First-principles data

compound & space group & case & method & V/N [Å^3/atom] & expt. \\
\hline
Bi2ZrSnS6 & P2_1/m, monoclinic & - & r²SCAN+rVV10 & 25.4 & - \\
cubic double perovskite Sr2AlNbO6 & - & - & N12-SX & 11.7 & - \\
Sb2SnSe5 & P1 & -2.4% biaxial strain in the (001) plane & SCAN+rVV10 & 32.2 & - \\
TlCuIF2 & P2_1/m, monoclinic & - & r2SCAN & 21.8 & - \\
Fe6AlGe & P4/mmm & - & r2SCAN & 11.4 & - \\
ZnHgTe2 & P-4m2, tetragonal & - & PET-OMAD-S (machine-learned potential) & 31.2 & - \\
CaNiOs2O8 & Cmmm, orthorhombic & - & r²SCAN+U & 11.6 & - \\
CdBiS2I & C2/m, monoclinic & - & PBEsol & 26.1 & - \\
scheelite SrWO4 & I4_1/a, tetragonal & -1.5% uniaxial strain parallel to [110] & PBEsol & 14.4 & - \\
BaIn2O4 & P2_1/m, monoclinic & - & PBEsol & 15.6 & BaIn2O4 (P21/c): volume 14.68 Å³/atom (diffraction) \\
ZrTeSe2 & P2_1/m, monoclinic & - & r²SCAN+rVV10 & 25.7 & - \\
Ru & R-3m, rhombohedral & - & r2SCAN & 13.5 & Ru (P63/mmc): volume 13.55 Å³/atom (diffraction) \\